Computed values

| Compound | Space group | Functional | Remark | Result | experimental value |
|---|---|---|---|---|---|
| Mg6SnSSe6 | R3m | SevenNet-0 (machine-learned potential) | - | G$_{Hill}$ 29.84 GPa; modulus of elasticity (Hill average) 77.12 GPa; stiffness matrix element C11 98.37 GPa; stiffness matrix element C12 43.15 GPa; stiffness matrix element C13 40.85 GPa; stiffness matrix element C33 110.9 GPa | - |
| rhombohedral Ag1 Fr3 K2 P2 | R$\bar{3}$m, No. 166 | PET-MAD-S 1.6 (machine-learned potential) | - | G$_{Hill}$ 6.68 GPa; modulus of elasticity (Hill average) 18.17 GPa; stiffness matrix element C11 34.13 GPa; stiffness matrix element C12 19.62 GPa; stiffness matrix element C13 12.91 GPa; stiffness matrix element C33 35.80 GPa | - |
| orthorhombic K4 Li2 Na2 Se3 Te1 | Fmm2, No. 42 | PET-OMat-S (machine-learned potential) | - | G$_{Hill}$ 11.27 GPa; modulus of elasticity (Hill average) 28.52 GPa; max. Γ phonon freq. (computed cell) 292.1 cm^-1; E$_{mix}$ (ref. K$_2$NaLiTe$_2$ and K$_2$NaLiSe$_2$, both P$\bar{4}$m2) 8.270 meV per atom; VRH Poisson's ratio 0.266; isotropic aggregate V$_P$ 3.573 km/s | - |
| trigonal Hf1 Mn3 Zn8 | P3m1, No. 156 | MACE-MPA-0 (machine-learned potential) | - | G$_{Hill}$ 45.26 GPa; modulus of elasticity (Hill average) 115.1 GPa; stiffness matrix element C11 151.8 GPa; stiffness matrix element C12 51.16 GPa; stiffness matrix element C13 49.42 GPa; stiffness matrix element C33 152.2 GPa | - |
| tetragonal Cd4 Se5 Zn1 | I$\bar{4}$m2, No. 119 | Stillinger-Weber (force field) | - | G$_{Hill}$ 30.35 GPa; modulus of elasticity (Hill average) 77.08 GPa; stiffness matrix element C11 102.8 GPa; stiffness matrix element C12 28.25 GPa; stiffness matrix element C13 38.24 GPa; stiffness matrix element C33 87.35 GPa | - |
| tetragonal Co1 Pd6 Si7 | P4/mmm, No. 123 | PET-OMat-S (machine-learned potential) | - | G$_{Hill}$ 18.57 GPa; modulus of elasticity (Hill average) 53.68 GPa; stiffness matrix element C11 197.6 GPa; stiffness matrix element C12 141.6 GPa; stiffness matrix element C13 153.0 GPa; stiffness matrix element C33 194.4 GPa | - |
| trigonal As4 Co1 Ni1 W2 | P$\bar{3}$m1, No. 164 | SevenNet-l3i5 (machine-learned potential) | - | G$_{Hill}$ 42.07 GPa; modulus of elasticity (Hill average) 115.5 GPa; stiffness matrix element C11 177.2 GPa; stiffness matrix element C12 117.1 GPa; stiffness matrix element C13 155.7 GPa; stiffness matrix element C33 200.9 GPa | - |
| tetragonal Pd2 S1 Se1 | P4$_2$, No. 77 | PET-MAD-S 1.6 (machine-learned potential) | - | G$_{Hill}$ 27.34 GPa; modulus of elasticity (Hill average) 76.03 GPa; max. Γ phonon freq. (computed cell) 345.2 cm^-1; E$_{mix}$ (ref. PdSe and PdS, both P42/m) 20.96 meV per atom; VRH Poisson's ratio 0.390; isotropic aggregate V$_P$ 4.588 km/s | - |
| tetragonal Cu2 Hf2 Pd1 | I4/mmm, No. 139 | SevenNet-l3i5 (machine-learned potential) | - | G$_{Hill}$ 30.24 GPa; modulus of elasticity (Hill average) 85.17 GPa; stiffness matrix element C11 166.7 GPa; stiffness matrix element C12 141.7 GPa; stiffness matrix element C13 144.5 GPa; stiffness matrix element C33 214.7 GPa | - |
| NiAs-type AlAs | P6$_3$/mmc, No. 194 | MACE-MPA-0 (machine-learned potential) | - | G$_{Hill}$ 34.79 GPa; modulus of elasticity (Hill average) 91.33 GPa; stiffness matrix element C11 118.9 GPa; stiffness matrix element C12 57.58 GPa; stiffness matrix element C13 58.39 GPa; stiffness matrix element C33 148.6 GPa | AlAs (F-43m): shear modulus = 44 GPa, Young's modulus = 116 GPa |
| monoclinic La2 Li1 O6 Ru1 | C2/m, No. 12 | DFT-PBEsol | not the ground state | G$_{Hill}$ 44.01 GPa; modulus of elasticity (Hill average) 117.2 GPa; max. atomic spin moment m$_s$ 1.603 μB; VRH Poisson's ratio 0.332; isotropic aggregate V$_P$ 5.085 km/s; polycrystalline shear wave velocity 2.551 km/s | La2 Li1 O6 Ru1 (P21/c): ordered moment = 2.2 μB (powder, for Ru, neutron diffraction) |
| tetragonal As1 At1 Cd2 | I$\bar{4}$2d, No. 122 | DFT-PBEsol | - | G$_{Hill}$ 9.72 GPa; modulus of elasticity (Hill average) 26.58 GPa; stiffness matrix element C11 39.91 GPa; stiffness matrix element C12 29.09 GPa; stiffness matrix element C13 29.72 GPa; stiffness matrix element C33 46.22 GPa | - |